Computed values

PBEsol run on CsAlC2O6 (R-3) finished: lowest optical-branch frequency at the BZ center (negative for an imaginary mode) = 71.60 cm⁻¹, average high-frequency dielectric constant = 2.695, average lattice thermal conductivity at 300 K = 3.238 W/(m K), phonon thermal conductivity perpendicular to the c-axis at 300 K = 4.150 W/(m K), κph ∥ c at 300 K = 1.414 W/(m K), average lattice thermal conductivity of the isotopically pure crystal at 300 K = 3.248 W/(m K)
r2SCAN+rVV10 with HSE06 band edges run on Sr2CaP2 (Ibam, No. 72), v(P) finished: zero-phonon line for electron capture in charge state +2 = 1.21 eV, Franck–Condon relaxation energy on electron trapping by the +2 charge state = 0.33 eV, mean phonon energy of the q → q − 1 electron-capture transition with q = +2 = 22 meV, HR factor S, lower limit (e⁻ capture, charge state +2) = 14.9, classical energy barrier to non-radiative electron capture by the defect in charge state +2 = 0.58 eV, PL peak position for radiative electron capture by the +2 charge state = 0.88 eV
r2SCAN with HSE06 band edges run on Ti5Ge3/Si(100) stack finished: n-type Schottky barrier = 0.333 eV, p-type Schottky barrier = 0.786 eV
r2SCAN+rVV10 with HSE06 band edges run on ordered Mg0.5Zn0.5Se (Cm, No. 8), Zn(Mg), Wyckoff position 2a at (0.25, 0, 0.74), chemical potentials most favourable to the defect finished: defect formation energy at the valence band maximum (q = 0) = -0.03 eV
r2SCAN run on Sc2(SeO3)2(SeO4) (P21/c) finished: cv at 298 K = 0.565 kJ/(kg K)
r2SCAN run on perovskite LaTiO2N (Imma, No. 74) finished: ⟨q_Bader⟩(La) = 2.06 e, ⟨q_Bader⟩(Ti) = 2.22 e, ⟨q_Bader⟩(O) = -1.33 e, ⟨q_Bader⟩(N) = -1.62 e
r2SCAN run on Ag7Ga (Fm-3m, No. 225) finished: plasma frequency = 6.98 eV, square root of the mean-square Fermi velocity = 11.5 ×10⁵ m/s, product of electrical resistivity ρ and carrier mean free path λ = 12.3 ×10⁻¹⁶ Ω m²
r2SCAN+D3 run on NdPO4 (P21/c, No. 14) finished: effective isotropic shear modulus μ = 64.3 GPa, Young's modulus (isotropic average) = 166 GPa, ν_iso = 0.288, elastic stiffness c11 = 280 GPa, elastic stiffness c12 = 73.6 GPa, elastic stiffness c13 = 76.5 GPa; vs experimental value: shear modulus = 63 GPa (polycrystal), Young's modulus = 157 GPa (monazite)
r2SCAN run on Cr3Pd7 (C2/m, No. 12), (100) surface, 13.5 Å thick layer (remark: not the ground state) finished: E_vac − EF = 4.2 eV
r2SCAN+rVV10 run on YAlTe2 (Pm, No. 6) (remark: may be too low, without LO-TO splitting) finished: highest phonon frequency ω_max = 311 cm⁻¹
r2SCAN run on BaGa4O7 (P63/m), neutral Ba vacancy, Ba-rich finished: ΔEf without atomic relaxation = 11.32 eV, change in net magnetisation = 2 μB
r2SCAN run on Y3RhGa5 (P-62m) finished: lightness in the CIE L*a*b* color space = 78, a* value = 1, CIELAB b* = 0.00, C*ab = 1
r2SCAN+rVV10 run on CdGeI4 (C2/m, No. 12) finished: calculated SOC-corrected minimum direct gap = 2.29 eV
r2SCAN run on Ba2AlRuO6 (R-3m), at 300 K finished: 50% thermal conductivity accumulation frequency = 61 cm⁻¹, 90% thermal conductivity accumulation frequency = 246 cm⁻¹
MACE-MPA-0 (machine-learned potential) run on MgCdInBi (Pmmm, No. 47), -0.8% [001] uniaxial strain (remark: doubtful: it relaxed to a cell whose proportions differ from the given one's by over 8%; without LO-TO splitting) finished: highest-frequency Γ mode without LO–TO splitting = 152 cm⁻¹
r2SCAN + spin-orbit coupling run on In3AsSe3 (Pmn21, No. 31), hole transport (remark: The undoped crystal's own electrons and holes change the coefficient by 10 μV/K or more up to 10¹⁸ per cm³ at 600 K and up to 10¹⁹ at 900 K, and the second set's often at heavier doping and lower temperature too. Those values, of which some even have their sign reversed, hang on the gap, and on giving electrons and holes the same relaxation time. r2SCAN usually makes a gap too narrow. HSE06 gives these bands a gap of 1.01 eV) finished: Seebeck coefficient α for a doping density of 1e+18/cm³ at 600 K = 515 uV/K, Seebeck coefficient α for a doping density of 1e+19/cm³ at 600 K = 430 uV/K, Seebeck coefficient α for a doping density of 1e+20/cm³ at 600 K = 235 uV/K, Seebeck coefficient α for a doping density of 1e+21/cm³ at 600 K = 67 uV/K
HSE06 run on Cs3Ta2As4O12Cl (C2/m, No. 12) finished: calculated smallest direct band-gap energy Eg,dir = 4.18 eV, calculated fundamental gap including spin–orbit effects = 4.08 eV
r2SCAN + spin-orbit coupling run on cubic K2SiF6 (Fm-3m), holes (remark: The holes are so heavy that they may hop rather than move in bands, which the calculation assumes) finished: (PF/τ)_max (300 K) = 18 ×10¹⁰ W/(m K² s), (PF/τ)_max (600 K) = 15 ×10¹⁰ W/(m K² s), (PF/τ)_max (900 K) = 12 ×10¹⁰ W/(m K² s)
HSE06 run on Cs2SnP2 (Ibam, No. 72) finished: calculated electronic band gap = 2.1 eV
r2SCAN run on Ba11In6O3 (I4/mcm, No. 140), absolute temperature 300 K finished: median phonon MFP for thermal transport = 17 nm, median heat-carrier speed = 1.7 km s⁻¹, median lifetime of heat-carrying phonons = 10 ps
HSE06 run on GdNbO4 (C2/c, No. 15) finished: calculated smallest direct band-gap energy Eg,dir = 5.38 eV, calculated fundamental gap including spin–orbit effects = 5.24 eV; vs experimental value: band gap = 4.93 eV (monoclinic fergusonite, powder, UV-vis diffuse reflectance), optical gap = 4.93 eV (from a fit that allows for excitons, at an unstated temperature, by diffuse reflectance, on a powder)
r2SCAN+rVV10 run on Fd-3m MgAl2O4(100) on I4/mmm Sr3Ti2O7(001) finished: shortest interatomic distance across the interface = 1.80 Å
r2SCAN run on SrSiP2 (I-42d, No. 122) finished: stiffness coefficient c11 = 144 GPa, stiffness coefficient c12 = 53.6 GPa, stiffness coefficient c13 = 38.0 GPa, stiffness coefficient c33 = 58.2 GPa, stiffness coefficient c44 = 29.9 GPa, stiffness coefficient c66 = 23.2 GPa
r2SCAN+rVV10 with HSE06 band edges run on 1T-SnS2, Fe(Sn), in the growth regime where the defect forms most readily (remark: further charges may be stable) finished: defect formation energy at mid-gap = 1.17 eV